{"formula": "ordered In₀.₂₅Ga₀.₇₅Sb₀.₇₅As₀.₂₅", "sg": "Pmm2", "case": "-0.75% uniaxial strain along [100]", "xc": "MACE-MPA-0 (machine-learned potential)", "lowest zone-center optical phonon frequency (negative if imaginary) [cm^-1]": 42.37}
{"formula": "SrThI₆", "sg": "R-3", "xc": "PET-MAD-S 1.6 (machine-learned potential)", "lowest zone-center optical phonon frequency (negative if imaginary) [cm^-1]": 27.95}
{"formula": "Al₃As₂Sb", "sg": "Imm2", "xc": "MACE-MPA-0+D3(BJ) (machine-learned potential)", "lowest zone-center optical phonon frequency (negative if imaginary) [cm^-1]": 78.92}
{"formula": "Sr₂Mg₃O₅", "sg": "Immm", "case": "-0.8% uniaxial strain along [001]", "xc": "SevenNet-l3i5+D3(BJ) (machine-learned potential)", "lowest zone-center optical phonon frequency (negative if imaginary) [cm^-1]": -41.57}
{"formula": "Ag2LiGaF6", "sg": "Fm-3m", "xc": "SevenNet-0 (machine-learned potential)", "lowest zone-center optical phonon frequency (negative if imaginary) [cm^-1]": -101.5}
{"formula": "La₂RhPt₃Pb₄", "sg": "P-4m2", "xc": "PET-OMAD-S (machine-learned potential)", "lowest zone-center optical phonon frequency (negative if imaginary) [cm^-1]": -40.37}
{"formula": "lutetium tantalate", "sg": "Cmc2₁", "case": "on the lattice of LaTaO4", "xc": "DFT-r2SCAN", "lowest zone-center optical phonon frequency (negative if imaginary) [cm^-1]": 23.82, "average electronic part of the relative permittivity": 4.370, "directionally averaged long-wavelength refractive index": 2.090, "experimental value": "unstrained LuTaO4 (M'-type fergusonite, P2/a, P2/c): electronic permittivity = 4.18 (ceramic, 300 K, infrared reflectivity fit)"}
{"formula": "YPdAs", "sg": "F-43m", "xc": "DFT-r2SCAN", "lowest zone-center optical phonon frequency (negative if imaginary) [cm^-1]": 144.6, "orientation-averaged phonon thermal conductivity at 300 K [W/m-K]": 4.368, "orientation-averaged phonon thermal conductivity at 300 K for isotopically pure material [W/m-K]": 4.395}
{"formula": "ordered In₂S₂Te₀.₅Se₀.₅", "sg": "C2/m", "xc": "DFT-PBEsol", "lowest zone-center optical phonon frequency (negative if imaginary) [cm^-1]": -63.02}
{"formula": "GaGeP", "sg": "P3m1", "case": "+3% shear strain between [0001] and [11-20]", "xc": "DFT-r2SCAN", "lowest zone-center optical phonon frequency (negative if imaginary) [cm^-1]": 65.84}
{"formula": "Sc3GaN4", "sg": "Cmmm", "xc": "DFT-r2SCAN", "lowest zone-center optical phonon frequency (negative if imaginary) [cm^-1]": 89.59, "orientation-averaged phonon thermal conductivity at 300 K [W/m-K]": 6.020, "orientation-averaged phonon thermal conductivity at 300 K for isotopically pure material [W/m-K]": 6.026}
{"formula": "HgP₂", "sg": "P6₃/mmc", "case": "at 8 GPa", "xc": "r²SCAN+D3(BJ)", "remark": "doubtful: it relaxed to a cell whose proportions differ from the given one's by over 8%", "lowest zone-center optical phonon frequency (negative if imaginary) [cm^-1]": 28.91}
{"formula": "Lu₃AuO₆", "sg": "P-1", "case": "on the lattice of Lu3CuO6", "xc": "HSE12", "lowest zone-center optical phonon frequency (negative if imaginary) [cm^-1]": 85.69}
{"formula": "hcp indium", "sg": "P6₃/mmc", "xc": "DFT-HSE06", "lowest zone-center optical phonon frequency (negative if imaginary) [cm^-1]": 32.53}
{"formula": "Pb₂ZnO₃", "sg": "Immm", "xc": "DFT-r2SCAN", "lowest zone-center optical phonon frequency (negative if imaginary) [cm^-1]": -151.2}
{"formula": "orthorhombic nickel germanide", "sg": "Pnma", "case": "+1.6% biaxial strain in the (010) plane", "xc": "DFT-PBEsol", "lowest zone-center optical phonon frequency (negative if imaginary) [cm^-1]": 107.5}
{"formula": "PtAu", "sg": "R-3m", "case": "on the lattice of PtPd", "xc": "DFT-r2SCAN", "lowest zone-center optical phonon frequency (negative if imaginary) [cm^-1]": 83.18}
{"formula": "CsLuO₂", "sg": "R-3m", "xc": "PET-MAD-S 1.6 (machine-learned potential)", "lowest zone-center optical phonon frequency (negative if imaginary) [cm^-1]": 55.35, "orientation-averaged phonon thermal conductivity at 300 K [W/m-K]": 7.873, "basal-plane (⊥ c) lattice thermal conductivity at T = 300 K [W/m-K]": 8.457, "lattice thermal conductivity κ_L along c at 300 K [W/m-K]": 6.705, "orientation-averaged phonon thermal conductivity at 300 K for isotopically pure material [W/m-K]": 7.874}
{"formula": "krypton", "sg": "Pm-3n", "case": "at 6 GPa", "xc": "r²SCAN+D3(BJ)", "lowest zone-center optical phonon frequency (negative if imaginary) [cm^-1]": 44.21}
{"formula": "BeCdSn₂As₄", "sg": "I-4", "xc": "DFT-r2SCAN", "lowest zone-center optical phonon frequency (negative if imaginary) [cm^-1]": 63.27, "orientation-averaged phonon thermal conductivity at 300 K [W/m-K]": 12.33, "basal-plane (⊥ c) lattice thermal conductivity at T = 300 K [W/m-K]": 12.85, "lattice thermal conductivity κ_L along c at 300 K [W/m-K]": 11.30, "orientation-averaged phonon thermal conductivity at 300 K for isotopically pure material [W/m-K]": 12.84}
{"formula": "CsK₂RhCl₆", "sg": "R-3", "case": "at 6 GPa", "xc": "DFT-PBEsol", "lowest zone-center optical phonon frequency (negative if imaginary) [cm^-1]": 22.14}
{"formula": "WPdNi₄", "sg": "F-43m", "xc": "DFT-PBEsol", "lowest zone-center optical phonon frequency (negative if imaginary) [cm^-1]": 104.0, "total EPC strength λ": 0.180, "electronic mean free path ℓ at 300 K [nm]": 5.913}
{"formula": "Mg₄TaO₅", "sg": "I4/m", "xc": "DFT-r2SCAN", "lowest zone-center optical phonon frequency (negative if imaginary) [cm^-1]": 162.9}
{"formula": "ordered Sc₀.₅In₀.₂₅Al₀.₂₅N", "sg": "R-3m", "xc": "DFT-PBEsol", "lowest zone-center optical phonon frequency (negative if imaginary) [cm^-1]": 119.0, "average electronic part of the relative permittivity": 8.518, "orientation-averaged phonon thermal conductivity at 300 K [W/m-K]": 9.259, "basal-plane (⊥ c) lattice thermal conductivity at T = 300 K [W/m-K]": 10.84, "lattice thermal conductivity κ_L along c at 300 K [W/m-K]": 6.096, "orientation-averaged phonon thermal conductivity at 300 K for isotopically pure material [W/m-K]": 9.266}